DFT results

crystal & symmetry & system & lab value & functional & remark & result \\
\hline
thallium tin trichloride & R3c, #161 & substitutional In on the Sn site, 1 in 6 & - & optPBE-vdW & doubtful: the moment doesn't fit the electron count, so bands are partly filled on this k-mesh & net magnetic moment of the simulation cell (spin only) 0.555 μ_B; maximum spin magnetic moment on a single atom 0.187 μ_B \\
CoSn$_{4}$ (110) surface & I4$_{1}$/acd, #142 & 4.3 Å film & - & PBEsol & - & surface energy per unit area 0.77 J m-2 \\
6H-SiC & P63mc & +1.8% shear strain between [11-20] and [1-100] & unstrained SiC (6H, P63mc): hole mass = 1 m_e & LDA & - & hole effective mass m$_{h}$* harmonically averaged over directions 0.732 m₀ \\
ordered Ti$_{0.5}$Hf$_{0.5}$Zn$_{2}$ & F-43m, #216 & on the lattice of TiNbZn4 & - & HSE06 & - & computed E$_{gap}$ 0.00 eV \\
Zn3In8Sn3N14 & P21 & - & - & Meep, on r²SCAN+rVV10 with the gap of HSE06 & - & 193 nm extinction ratio as a wire-grid polarizer 56.8 dB; wire grid polarizer transmission (193 nm) 28 % \\
KAs$_{4}$O$_{6}$(N$_{3}$) & P6/mmm, #191 & - & - & r2SCAN & - & max. phonon frequency 2153 cm^-1; frequency of the highest longitudinal optical (LO) mode at the Γ point 2153 cm^-1; average phonon frequency 395 cm^-1; equivalent Debye temperature for the first phonon frequency moment 758 K; maximum phonon gap width Δω$_{max}$ 690 cm^-1; zero-point vibrational energy (ZPVE) 73.4 meV per atom \\
MgLaPdAg & R3m, #160 & - & - & PBEsol & without LO-TO splitting & highest phonon wavenumber at q = 0 (without LO–TO splitting) 266 cm^-1 \\
1T-tin diselenide & - & - & - & a model fitted to full electron-phonon transport (PBEsol, on bands fitted to HSE06's) & - & highest direction-averaged electron power factor (PF), modelled by a fit to full matrix elements 14 μW/(cm K²) \\
CoGa$_{3}$ & P4$_{2}$/mnm, #136 & at 600 K & - & r2SCAN & - & frequency at 50% cumulative lattice thermal conductivity 55 cm^-1; frequency at 90% cumulative lattice thermal conductivity 232 cm^-1 \\
cubic Cu(110) on monoclinic ScNbO$_{4}$(010), coincidence cell 4 & - & - & - & r²SCAN+rVV10 with HSE06 band edges & this method failed a lab check: a barrier's change between two metals on one substrate & electron barrier height 0.867 eV; hole barrier height 4.27 eV \\
Cu$_{2}$MgGeTe$_{4}$ & I-42m, #121 & Ge-on-Mg antisite & - & r²SCAN+rVV10 with HSE06 band edges & further charges may be stable & luminescence band width at 300 K for capture of an electron by the defect with charge +1 0.22 eV \\
HfCr$_{6}$Ge$_{5}$As & Pm, #6 & - & - & r2SCAN & - & elastic shear modulus 79 GPa; elastic modulus (E) 182 GPa \\
AuCrO$_{2}$ & R-3m, #166 & - & - & r²SCAN+U shifted to the HSE06 gap & - & static refractive index n(0) 2.82; high-frequency dielectric constant ε$_{∞}$ 7.96; RI at 589 nm 3.16; Δn(λ → ∞) 0.378; birefringence at 589 nm 0.623; threshold energy for direct absorption of 1 per micrometer 2.79 eV \\
AuGaS2 & R-3m & - & - & SG4 & - & min. optical phonon freq. at Γ (imag. as negative) 66.39 cm^-1 \\
Sc$_{12}$TiAl$_{3}$ & P4/mmm, #123 & - & - & r2SCAN & metallic, and in good metals electrons carry most of the heat & B/G 1.60; P-wave velocity V$_{P}$ 6.10 km s⁻¹; speed of sound (transverse waves) 3.56 km s⁻¹; average sound speed v$_{avg}$ 3.95 km s⁻¹; characteristic Debye temperature Θ 418 K; minimum phonon thermal conductivity 0.93 W/m·K \\
Y$_{2}$CSe & R-3m, #166 & - & - & r2SCAN & - & elastic constant C$_{11}$ 200 GPa; elastic constant C$_{12}$ 56.3 GPa; elastic constant C$_{13}$ 54.2 GPa; elastic constant C$_{33}$ 200 GPa; elastic constant C$_{44}$ 76.9 GPa; elastic constant C$_{14}$ 12.4 GPa \\
Cd$_{2}$SrBr$_{6}$ & P-62m, #189 & - & - & vdW-DF3-opt1 & - & min. optical phonon freq. at Γ (imag. as negative) -85.82 cm^-1 \\
BaBi$_{2}$As$_{2}$ & R-3m, #166 & - & - & r²SCAN+rVV10 & - & ρλ along the worst axis 148 ×10⁻¹⁶ Ω m² \\
SrCa5O6 & C2/m & Sr on Ca's site, site 4g at 0 0.33 0, in the growth that favours it most & - & r²SCAN with HSE06 band edges & - & defect formation energy of the 0 charge state for E$_{F}$ at the valence band edge 0.19 eV \\
Th$_{5}$FePd$_{14}$ (110) surface & C2/m, #12 & - & - & r2SCAN & - & surface energy per unit area 1.46 J m-2 \\
beta-lead dioxide & - & -2.4% biaxial strain in the (100) plane & unstrained PbO2 (P42/mnm): volume = 13.88 Å³/atom (diffraction) & r2SCAN & - & V/N 13.9 Å3/atom \\
TiNb$_{4}$C$_{4}$ & I4/m, #87 & - & - & r2SCAN & - & electronic DOS in a window of about ±0.2 eV centered on the Fermi energy 0.449 states/eV per atom \\
monoclinic tungsten trioxide & P2$_{1}$/c, #14 & - & - & r²SCAN+SOC & - & valence-band spin splitting 0.00 meV; α (VB spin splitting) 0.00 eV Å; conduction-band spin splitting Δ$_{c}$ 0.00 meV; spin-splitting strength α in the conduction band 0.00 eV Å \\
Ca$_{2}$Ir$_{2}$Ga & Immm, #71 & - & - & r²SCAN+rVV10 & - & net magnetization 0.00 Bohr magnetons per atom \\
In$_{5}$AlP$_{2}$As$_{4}$ & P4mm, #99 & -2% uniaxial strain along [110] & - & HSE06 & - & computed E$_{gap}$ 0.00 eV \\
Mg2In2Te5 & P-3m1 & - & - & r²SCAN+rVV10 & - & B/G 2.03; P-wave velocity V$_{P}$ 3.09 km s⁻¹; speed of sound (transverse waves) 1.68 km s⁻¹; average sound speed v$_{avg}$ 1.88 km s⁻¹; characteristic Debye temperature Θ 176 K; minimum phonon thermal conductivity 0.35 W/m·K \\
Ba2SnTe5 & Pnma & (010) surface, ending in half a plane of SnTe over Te & - & r²SCAN+rVV10 & - & Δz of surface Sn (positive away from the slab center) 0.12 Å; Δz of surface Te (positive away from the slab center) -0.13 Å \\
Ti3Nb4V2 & P-1 & - & - & r2SCAN & - & V/N 17.0 Å3/atom \\
weberite Na$_{2}$MgInF$_{7}$ & - & - & - & HSE06 & - & computed E$_{gap}$ 7.42 eV \\
Ba$_{2}$GeP$_{2}$ & P2$_{1}$/c, #14 & self-trapped hole & - & r²SCAN+rVV10 & no self-trapped carrier was found & trapping energy E$_{trap}$ 0.00 eV \\
LiYAg2P2 & P-3m1, #164 & - & - & Hartree-Fock & - & computed E$_{gap}$ 5.43 eV \\
K$_{3}$AgSn$_{3}$Se$_{8}$ & P4/nbm, #125 & H interstitial & - & r²SCAN+rVV10, against HSE06's band edges & - & distance of the deepest charge transition level from the closer band edge 0.82 eV; defect donor level below the conduction band edge 0.82 eV \\